Simulation summary

compound  space group  system  lab value  theory  remark  result
bilayer with MoTeSe on top of GaS  -  -  -  r2SCAN+rVV10 with HSE06 band edges  this method failed a lab check: barrier for holes  VBO (GaS − MoTeSe) -1.062 eV
gallium(III) sulfide (Ga2S3)  Cmc21  -  Ga2S3 (Cc): band gap = 3.2 eV  HISS  -  calculated direct band gap 3.303 eV; harmonic mean of the directional hole effective masses 0.801 m₀
L21 Au2InZr  -  -  -  HSE  -  minimum optical phonon frequency ω_min at the Γ point (imaginary modes negative) 83.34 cm^-1
AgAu2BrSe3Te  Cm  -  -  GGA-PBEsol  without LO-TO splitting  highest Γ-point phonon frequency 218 cm^-1
In2MnO6Sn  R3  -  -  r2SCAN+U  -  stiffness matrix element C11 287 GPa; stiffness matrix element C12 150 GPa; stiffness matrix element C13 110 GPa; stiffness matrix element C33 220 GPa; stiffness matrix element C44 59.8 GPa; stiffness matrix element C14 10.6 GPa
a-Y2Zr2O7 deposited on 4H-SiC  -  -  -  r2SCAN with hybrid band edges  a learned potential made the glass  VBO (4H-SiC − Y2Zr2O7) 2.439 eV
B2SrTe4  I422  -  -  PET-OMat-S (machine-learned potential)  -  mean atomic volume 29.2 Å3/atom
monoclinic Cu2S3Si  -  native sulfur interstitial (S_{i})  -  r2SCAN with HSE06 band edges  further charges may be stable  transition level ε(0/2−) measured from the VBM 1.85 eV; transition level ε(0/2−) measured down from the CBM 0.60 eV
KO8TlW2  C2/c  -  -  r²SCAN  -  electric field gradient Vzz at K -0.73 ×10²¹ V/m²; EFG asymmetry (K) 0.54; magnitude of e²qQ/h at the K site 1.06 MHz; highest ν_NQR(K) 0.554 MHz; electric field gradient Vzz at Tl 16.9 ×10²¹ V/m²; EFG asymmetry (Tl) 0.26
(001)-oriented ζ-Fe2N-type ditungsten carbide surface  -  W-terminated, with W beneath  W2C (phase not stated): work function = 4.58 eV (thermionic emission)  r²SCAN  -  work function 4.70 eV
Be4Cu  I4/m  -  -  r²SCAN  -  ρ_calc 3.87 g cm⁻³; signed distance to the hull of all other phases (positive above) 41 meV per atom; E_coh 3.87 eV/atom; density of states at the Fermi level 0.18 per eV per atom
Ag4Cu6F19  I23  -  -  HSE  -  calculated direct band gap 0.80 eV
L12 zirconium trialuminide  Pm-3m  -  ZrAl3 (I4/mmm): formation enthalpy = -196 kJ/mol, or -0.5079 eV/atom (Knudsen effusion)  r²SCAN  -  formation energy from the elements -0.50 eV/atom
tetragonal TaAs (001) on rhombohedral Ni3C (10-14)  -  -  -  r2SCAN+rVV10  -  minimum distance across the interface d_min 2.17 Å
Mg3NiRh2  Cmmm  -  -  GGA-PBEsol  -  ρ_calc 6.52 g cm⁻³; signed distance to the hull of all other phases (positive above) 21 meV per atom; density of states at the Fermi level 0.47 per eV per atom
HgS2TeZn2  I-4m2  -  -  Stillinger-Weber (force field)  -  minimum optical phonon frequency ω_min at the Γ point (imaginary modes negative) 74.57 cm^-1
CaCu5-type Co5La  P6/mmm  -  -  revTPSS  -  calculated band gap Eg 0.00 eV
CeGa6Ir2La  Amm2  (001) plane strained biaxially by +2%  -  r²SCAN  -  minimum optical phonon frequency ω_min at the Γ point (imaginary modes negative) 47.83 cm^-1
CaGeMg  Pnma  p-type transport  -  r2SCAN with spin–orbit coupling  The undoped crystal's own electrons and holes change the coefficient by 10 μV/K or more up to 10¹⁸ per cm³ at 300 K, up to 10¹⁹ at 600 K and up to 10²⁰ at 900 K, and the second set's often at heavier doping and lower temperature too. Those values, of which some even have their sign reversed, hang on the gap, and on giving electrons and holes the same relaxation time. r2SCAN usually makes a gap too narrow. HSE06 gives these bands a gap of 0.27 eV  peak relaxation-time-normalized power factor at 300 K with S at least 100 μV K⁻¹ in absolute value 2.8 ×10¹⁰ W/(m K² s); peak relaxation-time-normalized power factor at 600 K with S at least 100 μV K⁻¹ in absolute value 14 ×10¹⁰ W/(m K² s); peak relaxation-time-normalized power factor at 900 K with S at least 100 μV K⁻¹ in absolute value 32 ×10¹⁰ W/(m K² s)
MgNiZn11  C2/m  -  -  r²SCAN  -  stiffness matrix element C11 121 GPa; stiffness matrix element C12 73.2 GPa; stiffness matrix element C13 72.0 GPa; stiffness matrix element C22 124 GPa; stiffness matrix element C23 90.1 GPa; stiffness matrix element C33 132 GPa
PbIn2ThTe4  P2/m  -  -  r2SCAN+rVV10  -  mean atomic volume 35.3 Å3/atom
β-quartz germanium dioxide  P6222  -  GeO2 (rutile, P42/mnm): band gap = 4.68 eV  r2SCAN with spin–orbit coupling  -  r2SCAN Eg w/ SOC 4.03 eV
Cd2PtI8  C2/m  -  -  r2SCAN+rVV10  -  average QTAIM atomic volume of Cd 21.6 Å^3; average QTAIM atomic volume of Pt 18.9 Å^3; average QTAIM atomic volume of I 44.6 Å^3
AuNpO5  C2/m  -  -  r2SCAN shifted to the HSE06 gap with spin–orbit coupling  -  n(589 nm) nearly ⊥ ab 2.53; refractive index at 589 nm for light polarized at 9° to a 3.24; index of refraction along b at a wavelength of 589 nm 3.80